Calculated properties

PET-MAD-S 1.6 (machine-learned potential) predicts that LiZrIrPb (F-43m, No. 216) has a v_L (polycrystal) of 3.959 km/s, a speed of sound (shear waves, polycrystal) of 1.898 km/s and a Debye temperature (elastic) of 244.1 K.
hybrid DFT (HSE06) gives Li2CdCoF6 (R3) a calculated minimum direct band gap of 4.47 eV.
PET-OMat-S (machine-learned potential) predicts that ordered AlAs0.2Sb0.8 (R3m, No. 160) (+3% uniaxial strain along [1-100]) has a softest optical mode frequency at q = 0 (negative if unstable) of 37.81 cm^-1.
hybrid DFT (HSE06) predicts that Ag3CuSb3Se8 (R-3m, No. 166) has a largest unsigned sphere-projected magnetic moment among copper sites of 0.38 μ_B and a largest unsigned sphere-projected magnetic moment among selenium sites of 0.12 μ_B.
r2SCAN with HSE06 band edges predicts that crystalline Mo3Cu on amorphous ZrO2 with 4.5 O/nm² between them (remark: a learned potential made the glass; doubtful) has a p-SBH of 3.609 eV.
r2SCAN, for the best-conducting or the mean polarisation gives NaLi2Sn (Fm-3m) a lowest plasmon energy (best-conducting or mean polarization) of 1.96 eV.
DFT (r2SCAN) gives Ba3Ca2Ge2N6 (C2/c, No. 15) a nitrogen 2p occupation number per atom of 4.6 and a mean energy of the filled nitrogen 2p states measured from the valence band edge of -1.59 eV.
DFT (r2SCAN) predicts that a neutral vacancy on the Mg sublattice in MgPd2 (Pnma, No. 62) (Mg-rich) has an unrelaxed formation energy E_f of 3.13 eV and a variation of the total magnetic moment of 0.0 μ_B.
rVV10 gives NbTeSe4 (C2/c, No. 15) (remark: doubtful: the cell and its end members may not have kept one structure) a mixing enthalpy with respect to C2/m TeSe2 and C2/m NbSe2 of 77.75 meV/atom.
hybrid DFT (HSE06) predicts that KZn4P2As (P4/mmm) has a calculated smallest direct gap of 1.037 eV.
DFT (r2SCAN) predicts that ScFeCo4 (F-43m, No. 216) has a net spin moment of 1.48 μ_B/atom.
r2SCAN with HSE06 band edges predicts that a P atom occupying a S lattice site in AgScS2 (P-3m1, No. 164) (in the growth that favours it most) has a formation energy (E_F = E_g/2) of 2.15 eV.
DFT (r2SCAN) gives xenotime-type gadolinium arsenate a net spin moment of 0.00 μ_B/atom.
DFT (LDA) predicts that Hf3TiSe5Te3 (P3m1, No. 156) (at 8 GPa) has an average DOS within approximately ±0.4 eV of the Fermi level of 0.330 states/eV per atom.
r2SCAN+rVV10 predicts that the MoSi2(001) (I4/mmm)/Ca3SiO(100) (Pnma) interface, coincidence cell 2 (remark: this method failed a lab check: work of separation) has an ideal work of separation (W_sep) of 1.49 J m-2.
DFT (r2SCAN) predicts that BaAg2GeS4 (I222, No. 23) has an average volume per atom of 23.9 A^3/atom. In experiments on BaAg2GeS4 (I-42m), the volume is 23.36 Å³/atom (diffraction).
SevenNet-l3i5 (machine-learned potential) predicts that TaW3 (Immm, No. 71) has a softest optical mode frequency at q = 0 (negative if unstable) of 114.5 cm^-1.
r2SCAN+U+rVV10 gives RbCaMnCl6 (C2, No. 5) an effective density of states at the valence band edge at 300 K of 9.5e+20 cm^-3, an E(VB) − E(VB−1) in the spin channel of the valence-band maximum of 0.54 eV and an absolute energy difference between the majority- and minority-spin VBMs of 0.62 eV.
DFT (r2SCAN) gives Rb2Ni3S4 (Fmmm, No. 69) a shear modulus of 12.8 GPa, an E of 33.5 GPa, a Poisson's coefficient ν of 0.31, a calculated density of 3.93 g/cm3, a hydrostatic bulk modulus of 23.9 GPa and a universal anisotropy of 2.3.
DFT (r2SCAN) predicts that Sc2MgCu2 (P4/mbm, No. 127) has a partial DOS of Sc 3d states at E_F per eV and Sc atom of 1.55 and a partial DOS of Cu 3d states at E_F per eV and Cu atom of 0.089.
PBEsol with spin–orbit coupling gives PtSbS (P213) a superconducting critical temperature T_c at μ* = 0.10 of 3.4 K and a superconducting critical temperature T_c at μ* = 0.16 of 1.4 K.
DFT (r2SCAN) predicts that HfSn4O10 (Pmma, No. 51) has an average volume per atom of 12.2 A^3/atom.
DFT (r2SCAN) predicts that Mn2Fe3Al3 (C2/m, No. 12) has a calculated density of 5.81 g/cm3, a formation energy ΔE_cp relative to the most competing phases of 55 meV/atom, an E_coh of 4.11 eV atom⁻¹ and an electronic density of states at the Fermi level N(E_F) of 0.52 per eV per atom.
DFT (r2SCAN) predicts that Ca3Cu3Ge (C2/m, No. 12) has a Bader volume averaged over Ca sites of 15.4 Å^3, a Bader volume averaged over Cu sites of 26.8 Å^3 and a Bader volume averaged over Ge sites of 26.0 Å^3.